Stillinger-Weber (force field) run on monoclinic Hg3Zn3Se4Te2 [Cm] (remark: without LO-TO splitting) finished: ω_max(Γ) = 301 1/cm
PBEsol run on monoclinic Li2SnMg2Te4 [C2/m] (remark: without LO-TO splitting) finished: ω_max(Γ) = 301 1/cm
MACE-MPA-0 (machine-learned potential) run on Heusler ZrPd2Al, biaxially strained by +1% in the (001) plane (remark: without LO-TO splitting) finished: ω_max(Γ) = 227 1/cm
PBEsol run on tetragonal Sr2AgCuS2F2 [P-4m2] (remark: without LO-TO splitting) finished: ω_max(Γ) = 312 1/cm
r²SCAN run on monoclinic Li2In2STe3 [C2] (remark: without LO-TO splitting) finished: ω_max(Γ) = 356 1/cm
HSE06 run on tetragonal Ba2InO3F [P4/nmm] (remark: without LO-TO splitting) finished: ω_max(Γ) = 579 1/cm
MEAM (force field) run on triclinic Ni2Cu13 [P-1] (remark: without LO-TO splitting) finished: ω_max(Γ) = 241 1/cm
r²SCAN run on trigonal RbK2Br3 [P-3m1] (remark: without LO-TO splitting) finished: ω_max(Γ) = 147 1/cm
r2SCAN+rVV10 run on monoclinic AuPS2 [Pm] (remark: without LO-TO splitting) finished: ω_max(Γ) = 591 1/cm
r2SCAN+D3(BJ) run on trigonal Sn2S3Te [P-3m1] (remark: without LO-TO splitting) finished: ω_max(Γ) = 313 1/cm
r2SCAN+U run on tetragonal FeOsO4 [I41md] (remark: without LO-TO splitting) finished: ω_max(Γ) = 763 1/cm
r²SCAN run on Ir3S8 [R-3] (remark: without LO-TO splitting) finished: ω_max(Γ) = 435 1/cm
HSE06 run on Sc4GaN5 [R-3m] (remark: without LO-TO splitting) finished: ω_max(Γ) = 704 1/cm
PBEsol run on monoclinic RbTlPdF3Br [Pm], biaxially strained by -1% in the (001) plane (remark: without LO-TO splitting) finished: ω_max(Γ) = 504 1/cm
PBEsol run on Ca2ZnAl3 [R-3m] (remark: without LO-TO splitting) finished: ω_max(Γ) = 339 1/cm
LDA run on tetragonal Ag2CdGeS4 [I-4] (remark: without LO-TO splitting) finished: ω_max(Γ) = 361 1/cm
r2SCAN+U run on monoclinic Fe(SeO4)F [C2/c] (remark: without LO-TO splitting) finished: ω_max(Γ) = 927 1/cm
PET-MAD-S 1.6 (machine-learned potential) run on trigonal Sr3SSe2 [P-3m1], -0.5% [1-100] uniaxial strain (remark: without LO-TO splitting) finished: ω_max(Γ) = 245 1/cm
r²SCAN run on U3O8(OH)2 [P-1] (remark: without LO-TO splitting) finished: ω_max(Γ) = 3561 1/cm
r²SCAN run on trigonal Rb3V5O14 [P31m] (remark: without LO-TO splitting) finished: ω_max(Γ) = 1015 1/cm
PBEsol run on CaCuB [P-6m2] (remark: without LO-TO splitting) finished: ω_max(Γ) = 419 1/cm
HSE06+D3 run on triclinic PdS2Cl6 [P-1] (remark: without LO-TO splitting) finished: ω_max(Γ) = 524 1/cm
r²SCAN run on rhombohedral Ni6In5Sn [R32], shear strain of +1.5% between the [0001] and [1-100] directions (remark: without LO-TO splitting) finished: ω_max(Γ) = 228 1/cm
PBEsol run on cubic Ge2Si [Fm-3m] (remark: without LO-TO splitting) finished: ω_max(Γ) = 233 1/cm
PET-MAD-S 1.6 (machine-learned potential) run on orthorhombic GaIn3Sb3As [Pmm2] (remark: without LO-TO splitting) finished: ω_max(Γ) = 219 1/cm
r²SCAN run on sulvanite-type copper tantalum sulfide [P-43m] (remark: without LO-TO splitting) finished: ω_max(Γ) = 420 1/cm; vs experimental value: Cu3TaS4 (P-43m): highest zone-centre phonon 413 cm⁻¹ (nanostructure, Raman)
MACE-MPA-0 (machine-learned potential) run on Ni2CuAl6 [Immm] (remark: without LO-TO splitting) finished: ω_max(Γ) = 300 1/cm
rev-vdW-DF2 run on 1T-hafnium diselenide (remark: without LO-TO splitting) finished: ω_max(Γ) = 214 1/cm
PET-OMat-S (machine-learned potential) run on tetragonal AuCu3Zn4 [P4/mmm] (remark: without LO-TO splitting) finished: ω_max(Γ) = 198 1/cm
r2SCANh run on hexagonal BaSn3O4 [P-62c] (remark: without LO-TO splitting) finished: ω_max(Γ) = 643 1/cm
r²SCAN run on rhombohedral PdRuF6 [R-3], biaxially strained by +1% in the (0001) plane (remark: without LO-TO splitting) finished: ω_max(Γ) = 579 1/cm
PBEsol run on orthorhombic Ti2Co3Al [Cmmm] (remark: without LO-TO splitting) finished: ω_max(Γ) = 355 1/cm